DFT results

When Ta2AlC MAX phase (space group P63/mmc) is calculated with optB86b-vdW, the cell volume per atom is 14 Å³ per atom.
When In4NSb3 (space group R3m, #160) is calculated with PBEsol, the cell volume per atom is 29 Å³ per atom.
When Rb2Li2ThO4 (space group C2/m, #12) is calculated with r2SCAN+D3(BJ)-ATM, the cell volume per atom is 16 Å³ per atom.
When SrRh2Si (space group Pmmn) is calculated with r2SCAN, the cell volume per atom is 20 Å³ per atom.
When Hg3Zn5S5Se3 (space group P3m1) is calculated with r2SCAN, the cell volume per atom is 23 Å³ per atom.
When VNbO5 (space group P4/nmm, #129) (+0.75% uniaxial strain along [100]) is calculated with PET-OMAD-S+D3(BJ) (machine-learned potential), the cell volume per atom is 13 Å³ per atom.
We ran r2SCAN+rVV10 on K2AgIrCl6 (space group R-3, #148) and found that its cell volume per atom is 24 Å³ per atom.
When TiVCl6 (space group P-31m, #162) is calculated with r2SCAN+U+rVV10, the cell volume per atom is 24 Å³ per atom.
We ran r2SCAN on BaIn2O4 (space group P21/m, #11) (+0.8% biaxial strain in the (100) plane) and found that its cell volume per atom is 16 Å³ per atom. As measured, unstrained BaIn2O4 (P21/c) has a volume of 14.68 Å³/atom (diffraction).
We ran r2SCAN on Ta2O5 (space group Pnma) and found that its cell volume per atom is 18 Å³ per atom. In experiments on Ta2O5 (Pmmm), the volume is 12.73 Å³/atom (diffraction).
When Ge4V4Re2O25 (space group P-1, #2) is calculated with r2SCAN+rVV10, the cell volume per atom is 15 Å³ per atom.
We ran r2SCAN on CaPt2Al2 (space group P4/nmm, #129) and found that its cell volume per atom is 18 Å³ per atom.
When Ba2CuAgCd2S5 (space group Cm, #8) (+2.25% biaxial strain in the (001) plane) is calculated with r2SCAN, the cell volume per atom is 24 Å³ per atom.
When Li2MnCl4 (space group I-42m, #121) is calculated with PBEsol, the cell volume per atom is 23 Å³ per atom.
When CaPdIn4 (space group Cmcm) is calculated with r2SCAN, the cell volume per atom is 24 Å³ per atom.
We ran r2SCAN+rVV10 on CuSn2TeS3 (space group R-3m) and found that its cell volume per atom is 24 Å³ per atom.